Mn3Cr3O8 in C2/m by r2SCAN+U -> upper limit of the phonon spectrum 680 cm-1, frequency of the highest longitudinal optical (LO) mode at the Γ point 680 cm-1, average phonon frequency ⟨ω⟩ 382 cm-1, Debye temperature from the mean phonon frequency 732 K, width of the widest forbidden frequency range between phonon bands 0 cm-1, vibrational zero-point energy 71.0 meV/atom
ordered ScSb0.5P0.5 in P63/mmc by r2SCAN meta-GGA -> basal-plane ρ_e-ph at 300 K 21.64 μΩ cm, c-axis electron-phonon resistivity at 300 K 44.77 μΩ cm, electron-phonon mass enhancement parameter λ 0.171, 300 K electron mean free path 13.19 nm
Ni2PdPt in Cmmm by r2SCAN meta-GGA -> magnetic moment 0.61 Bohr magnetons per atom
AgCrTaS4 in Imma by r2SCAN meta-GGA -> mean atomic volume 19.7 A^3/atom
CoPd5 in P-62m by MEAM (force field) -> mean atomic volume 14.0 A^3/atom
(001)-oriented SrBiS2F surface in P4/nmm, S termination above Bi by r2SCAN+rVV10 -> outward relaxation of surface S atoms relative to the slab center -0.10 angstrom
C12H6O2Br4 in C2 by r2SCAN+rVV10 -> bulk modulus K 15 GPa
monoclinic ferric arsenate in P21/c by r2SCAN+U -> theoretical band gap 2.97 eV
Ni2FeSbO6 in R3 by r2SCAN+U -> magnetic moment 0.00 Bohr magnetons per atom
BaPtIn2Ge in I4mm by r2SCAN meta-GGA -> d_NN(Pt–Ge) 2.47 angstrom, d_NN(Pt–In) 2.73 angstrom, d_NN(Ba–Ge) 3.45 angstrom
ordered BaMg0.25Cd0.75 in Im-3m by BEEF-vdW -> theoretical band gap 0.00 eV
U3ZrC4 in P2/c by r2SCAN meta-GGA -> worst-axis resistivity scaling figure of merit ρ_0 × λ 30.0 ×10⁻¹⁶ Ω m²
P4/mmm CoPt(001) deposited on Fm-3m PbSe(100) by r2SCAN+rVV10 -> minimum distance across the interface d_min 2.34 angstrom
Sc4Bi2O in I4/mmm by r2SCAN meta-GGA -> per-atom electron population of the occupied O(2p) states 4.9, E_F-referenced center of mass of the occupied O 2p partial DOS -6.45 eV
PdPb3Bi2 in P4/nmm by PBEsol with the coupling to phonons -> Sommerfeld coefficient 13.28 mJ/(mol K²)
Sr3NBi in P63/mmc, (11-20) surface, 10.9 Å film by HSE06 hybrid DFT -> theoretical band gap 0.00 eV [observed: bulk Sr3NBi (Pm-3m): band gap = 0.89 eV (powder, diffuse reflectance)]
BaRhIrCu in R3m by r2SCAN + SOC -> spin magnetisation 0.13 T
Li2SrSnSe4 in I-42m by r2SCAN+rVV10 -> density-of-states mass of conduction electrons 0.53 m_0, effective density of states for electrons at T = 300 K 9.7e+18 cm⁻³, energy distance from the lowest conduction band to the next 1.73 eV, hole effective mass m_h* 0.72 m_0, effective hole mass for density of states calculations 0.76 m_0, effective DOS N_v (T = 300 K) 1.7e+19 cm⁻³
Nb2PtNi in I4/mmm, neutral Nb-site vacancy (VNb), 36-atom cell, from the pure elements by HSE06 hybrid DFT (remark: doubtful: it includes the strain energy of another functional's geometry) -> E_f 2.44 eV
Mg2AgGaSe3S in Cm by r2SCAN meta-GGA -> median of the energy distribution of optical transitions 6.283 eV, mixing energy relative to Mg2AgGaS4 and Mg2AgGaSe4 in the I-42m structure 3.193 meV/atom
LaAu4Ag2 in I4/mmm by HSE12s -> mean atomic volume 20.5 A^3/atom
PrSi2P6 in Cmc21 by HSE06 hybrid DFT (remark: 4f levels left out) -> theoretical minimum direct band gap 1.46 eV
FeNi2Pd6 in P-3 by r2SCAN meta-GGA -> D(E_F) 0.67 per eV per atom
MgMo3S4 in P-1, S-site vacancy (VS), site 2i at 0.4 0.21 0.14 by r2SCAN with HSE06 band edges -> unpaired electron number in the q = 0 state 0.00, unpaired electron number in the q = -1 state 1